Simulation summary

Task: estimate the DFT (r2SCAN) result for tetragonal BaCr2As2 (barium chromium arsenide) (No. 139).
Answer: energy above the convex hull 0.0 meV atom⁻¹, cohesion energy 3.69 eV per atom, total DOS at the Fermi energy 0.56 per eV per atom, bare linear specific-heat coefficient γ_b 6.60 mJ/(mol K²) and ρ_calc 5.75 g/cc
In experiments on BaCr2As2 (I4/mmm), the Sommerfeld coefficient is 19.3 mJ/(mol K²) (at a low temperature, by relaxation calorimetry, on a single crystal).

Q: What does DFT (r2SCAN) give for orthorhombic intermetallic Sc11Pt4Au9 (No. 65)?
A: The energy above the convex hull is 33 meV atom⁻¹, the cohesion energy is 5.06 eV per atom, the total DOS at the Fermi energy is 0.62 per eV per atom, the bare linear specific-heat coefficient γ_b is 35.3 mJ/(mol K²), the ρ_calc is 11.18 g/cc and the SOC-corrected formation energy is -0.998 eV per atom.